DFT results

| compound | space group | system | functional | remark | result | experiment |
|---|---|---|---|---|---|---|
| tetragonal YNbO4 | - | - | RPA@r2SCAN | - | energy of formation -3.39 eV/atom | - |
| trigonal Se (10-10)/trigonal SiO2 (10-10) stack | - | - | r2SCAN+rVV10 with HSE06 band edges | - | valence offset (film less substrate) 3.47 eV; conduction offset (film less substrate) -2.82 eV | - |
| tetragonal Cd4SnTe5 | I4/mmm, No. 139 | - | LDA (VWN) | - | density of states within about 0.2 eV of the Fermi level 0.349 states/eV per atom | - |
| cubic ZnAl2O4 (111)/hexagonal Al5C3N (0001) stack | - | - | r2SCAN+rVV10 with HSE06 band edges | - | valence offset (film less substrate) -1.86 eV; conduction offset (film less substrate) 1.88 eV | - |
| trigonal NiAs2O6 | P-31m, No. 162 | - | hybrid DFT (HSE06) | - | sizes of the largest moments within atomic spheres (Ni) 1.76 μB | ordered moment 2.11 μB (for Ni) |
| tetragonal La3AgIn12 | P4/mmm, No. 123 | - | DFT (r2SCAN) | - | nearest neighbours (Ag–In) 3.12 Å; nearest neighbours (In–In) 3.12 Å; nearest neighbours (La–In) 3.33 Å | - |
| tetragonal Al2SiTe | I-42d, No. 122 | Te_Al center, defect formation energy minimized over growth conditions | r2SCAN+rVV10 with HSE06 band edges | - | formation energy with Fermi level in mid gap 2.41 eV | - |
| Pt3SnBi5 | P2/m | - | r2SCAN+rVV10 | - | resistivity times mean free path along worst axis 33.9 ×10⁻¹⁶ Ω m² | - |
| InAsSb (Sb fraction 0.378) | F-43m, No. 216 | randomly mixed alloy | r2SCAN+rVV10 | - | volume 30.5 Å³/atom | - |
| rhombohedral Sr3Pd7Si2 | R-3m, No. 166 | - | DFT (r2SCAN) | - | plasma frequency 3.29 eV; rms Fermi velocity 4.51 ×10⁵ m/s; resistivity times mean free path 21.8 ×10⁻¹⁶ Ω m²; lowest plasma frequency 2.80 eV; highest plasma frequency 4.11 eV; resistivity times mean free path along best axis 15.7 ×10⁻¹⁶ Ω m² | - |
| orthorhombic K2AgSb | Cmcm, No. 63 | at T = 300 K | r2SCAN+rVV10 | - | lattice thermal conductivity within one 100 nm grain (a) 0.74 W/(m K); lattice thermal conductivity within one 100 nm grain (b) 0.73 W/(m K); lattice thermal conductivity within one 100 nm grain (c) 1.0 W/(m K) | - |
| C15 NbCr2 | Fd-3m, No. 227 | - | rVV10 | - | energy of formation -0.04 eV/atom | formation enthalpy -20.9 kJ/mol |
| monoclinic Sc3Ni3Si | C2/m, No. 12 | - | DFT (r2SCAN) | - | nearest neighbours (Ni–Si) 2.25 Å; nearest neighbours (Ni–Ni) 2.36 Å; nearest neighbours (Sc–Ni) 2.68 Å; nearest neighbours (Sc–Si) 2.70 Å | - |
| BeHg4SSe4 | R3m | - | r2SCAN+SOC | - | volume 26.0 Å³/atom | - |
| rock-salt VO | Fm-3m, No. 225 | - | r2SCANh | - | spin moment of V 2.15 μB | - |
| monoclinic Ba2AmMoO6 | C2/m, No. 12 | - | r2SCAN+U | - | mean Bader basin volume (Ba) 23.1 Å³; mean Bader basin volume (Am) 16.3 Å³; mean Bader basin volume (Mo) 9.5 Å³; mean Bader basin volume (O) 13.6 Å³ | - |
| trigonal ZrBe2C2 | P-3m1, No. 164 | spin-orbit: if heavy | DFT (r2SCAN) | - | phonon-limited resistivity at 300 K along the best direction in r2SCAN, with any correction for spin-orbit coupling 23.28 μΩ cm; ratio of the highest to the lowest resistivity by direction in r2SCAN, with any correction for spin-orbit coupling 1.15; phonon-limited resistivity at 77 K by Ziman's formula in r2SCAN, with any correction for spin-orbit coupling 1.35 μΩ cm; rise of the phonon-limited resistivity with temperature at 300 K 0.523 % per K; Drude lifetime of the electrons at 300 K in r2SCAN, with any correction for spin-orbit coupling 32.8 fs; plasma energy in r2SCAN, with any correction for spin-orbit coupling 2.48 eV | - |
| rhombohedral BiInTe2 | R3m, No. 160 | electrons in the conduction band | HSE06+SOC | - | highest power factor over relaxation time (with a coefficient of at least 100 microvolt per K, 600 K) 55 ×10¹⁰ W/(m K² s) | - |
| cubic GeV4Te4S4 | F-43m, No. 216 | - | DFT (r2SCAN) | - | net moment 0.00 μB/atom | - |
| Li2BaMg2Ge2 | R-3m | - | HSE06+SOC | - | undoped conductivity over relaxation time (a, 300 K) 4.4 ×10¹⁸ per Ω m s; undoped conductivity over relaxation time (a, 600 K) 8.4 ×10¹⁸ per Ω m s; undoped conductivity over relaxation time (a, 900 K) 13 ×10¹⁸ per Ω m s; undoped conductivity over relaxation time (c, 300 K) 4.7 ×10¹⁸ per Ω m s; undoped conductivity over relaxation time (c, 600 K) 8.6 ×10¹⁸ per Ω m s; undoped conductivity over relaxation time (c, 900 K) 13 ×10¹⁸ per Ω m s | - |
| tetragonal AcCuOS | P4/nmm, No. 129 | - | r2SCAN shifted to the HSE06 gap | - | onset of direct absorption at 1 per μm 2.96 eV; theoretical onset above band gap 0.15 eV; onset of direct absorption at 10 per μm 3.63 eV; direct absorption at 589 nm 0.00 per μm; efficiency of an ideal solar cell 0.5 μm thick by direct absorption 4.8 % | - |
| cubic TiW3 | Fm-3m, No. 225 | (221) facet | DFT (r2SCAN) | - | surface energy 3.29 J/m2 | - |
| orthorhombic BaNiN | Pnma, No. 62 | - | DFT (r2SCAN) | - | elastic constant (C44) 31.0 GPa; elastic constant (C55) 28.6 GPa; elastic constant (C66) 27.5 GPa | - |
| tetragonal Zn2PbSiAs4 | I-4, No. 82 | - | r2SCAN's bands fitted to HSE06's (with spin-orbit coupling) | - | band gap of the bands used, in HSE06 with spin-orbit coupling 0.59 eV | - |
| Pt2AuZn7 | P3m1 | - | DFT (r2SCAN) | - | mean Bader charge (Pt) -1.17 e; mean Bader charge (Au) -0.94 e; mean Bader charge (Zn) 0.47 e | - |
| tetragonal Sr2CuO2(CO3) | I4/m, No. 87 | - | r2SCAN and HSE06 | - | strongest infrared line 1492 cm-1; strongest infrared line's intensity 1878 km/mol; total infrared intensity 6139 km/mol; highest polar longitudinal frequency 1580 cm-1 | - |
| tetragonal VWGe | P4/nmm, No. 129 | - | PET-OMat-S (machine-learned potential) | - | volume 15.6 Å³/atom | - |
| TlSe-type TlS | - | - | r2SCAN+SOC | The undoped crystal's own electrons and holes change the coefficient by 10 μV/K or more up to 10¹⁸ per cm³ at 600 K and up to 10¹⁹ at 900 K, and the second set's often at heavier doping and lower temperature too. Those values, of which some even have their sign reversed, hang on the gap, and on giving electrons and holes the same relaxation time. r2SCAN usually makes a gap too narrow. HSE06 gives these bands a gap of 1.04 eV | undoped conductivity over relaxation time (300 K) 1.8e-05 ×10¹⁸ per Ω m s; undoped conductivity over relaxation time (600 K) 0.017 ×10¹⁸ per Ω m s; undoped conductivity over relaxation time (900 K) 0.21 ×10¹⁸ per Ω m s | - |
| BiZnO2F | P4mm | holes | HSE06+SOC | - | highest power factor over relaxation time (300 K) 12 ×10¹⁰ W/(m K² s); highest power factor over relaxation time (600 K) 22 ×10¹⁰ W/(m K² s); highest power factor over relaxation time (900 K) 33 ×10¹⁰ W/(m K² s) | - |
| NaLi2AcP2 | P-3m1 | Sr substituting for Ac, 11.1% Sr | MS1 | - | theoretical widest gap near the Fermi level 1.285 eV; theoretical gap between filled and empty levels 0.000 eV | - |
| monoclinic K2ScF5 | C2/m, No. 12 | - | r2SCAN+SOC | - | valence spin splitting 0.00 meV; valence spin splitting coefficient α 0.00 eV Å; conduction spin splitting 0.00 meV; conduction spin splitting coefficient α 0.00 eV Å | - |
| NaIrCl6 | C2/c | - | hybrid DFT (HSE06) | - | sizes of the largest moments within atomic spheres (Ir) 0.95 μB; sizes of the largest moments within atomic spheres (Cl) 0.13 μB | - |